Na2WF6 in Immm; PBEsol; volume 12.1 Å³ per atom
trigonal Mo1 Ti1 Zr1 in No. 156; HSE06; volume 18.0 Å³ per atom
tetragonal Ca1 In1 La2 O1 in No. 123; r2SCAN+rVV10; volume 25.0 Å³ per atom
trigonal Al1 As2 Ga5 N4 in No. 156; HISS; volume 14.2 Å³ per atom
orthorhombic Au10 Ba1 Sr1 in No. 47; r²SCAN; volume 21.8 Å³ per atom
Zr3Ge0.5As0.5 in No. 86, randomly substituted solid solution; r²SCAN; volume 20.9 Å³ per atom
rhombohedral tungsten disulphide, biaxially strained by +3% in the (0001) plane; LDA; volume 17.8 Å³ per atom; vs experimental value: unstrained WS2 (R3m): volume = 17.74 Å³/atom (diffraction)
triclinic Ga9 H4 Mn1 O24 Rb10 in No. 1; r2SCAN+rVV10; volume 15.3 Å³ per atom
BaZr(BO3)2 in R-3; r²SCAN; volume 13.2 Å³ per atom; vs experimental value: BaZr(BO3)2 (R3c): volume = 13.07 Å³/atom (diffraction)
triclinic B2 K2 Mo1 O6 in No. 2; r2SCAN+U; volume 12.3 Å³ per atom
monoclinic As1 S2 in No. 5; r2SCAN+rVV10; volume 23.5 Å³ per atom
orthorhombic Ba2 Bi1 Sb2 in No. 71; r2SCAN+rVV10; volume 36.6 Å³ per atom; vs experimental value: volume = 36.55 Å³/atom (293 K, diffraction)
monoclinic Be4 Hg1 Se3 Te1 in No. 8; r²SCAN; volume 20.2 Å³ per atom
rhombohedral As1 La4 Te3 in No. 166; r2SCAN+rVV10; volume 32.6 Å³ per atom
tetragonal strontium thioaluminate in No. 97, biaxially strained by -0.8% in the (110) plane; r2SCAN+D3(BJ); volume 22.9 Å³ per atom
triclinic B3 F4 H12 P3 in No. 1; r2SCAN+rVV10; volume 10.9 Å³ per atom
orthorhombic Ag1 Ru2 Sc8 in No. 44; r²SCAN; volume 20.8 Å³ per atom
trigonal Fe5 Si1 in No. 164; r²SCAN; volume 11.5 Å³ per atom
monoclinic Ag2 Br8 Pa1 in No. 12; r2SCAN+rVV10; volume 32.9 Å³ per atom
rhombohedral C1 In1 O1 Y1 in No. 166; PBEsol; volume 15.3 Å³ per atom
hexagonal In1 Mg1 Sc1 in No. 189; r²SCAN; volume 22.8 Å³ per atom
rhombohedral LiCmTe2 in No. 166; r2SCAN+rVV10; volume 29.4 Å³ per atom
Cs2CdPb in Cmcm; HSE06+D3; volume 44.0 Å³ per atom
hexagonal Ag4 Sr1 Zn1 in No. 187, biaxially strained by +3% in the (0001) plane; HSE06; volume 22.6 Å³ per atom
monoclinic Cd5 S4 Se2 Zn1 in No. 8; PET-OMat-S (machine-learned potential); volume 26.3 Å³ per atom
SnGe3Si6 in Imm2, +1.5% biaxial strain in the (100) plane; GFN1-xTB (tight binding); volume 23.9 Å³ per atom
Y2GaAl4Si in Amm2, -1.5% biaxial strain in the (001) plane; PET-OMat-S (machine-learned potential); volume 19.0 Å³ per atom
orthorhombic Hf2 N3 W1 in No. 71; PBEsol; volume 10.9 Å³ per atom
trigonal Cr2 Fe1 in No. 164; PBEsol; volume 11.0 Å³ per atom
trigonal Bi1 I1 Te4 in No. 156; r²SCAN; volume 38.1 Å³ per atom
monoclinic Ac2 Mn1 O6 Sn1 in No. 12; r2SCAN+U; volume 14.1 Å³ per atom
orthorhombic As2 F22 Ra1 Xe5 in No. 69; r²SCAN; volume 19.0 Å³ per atom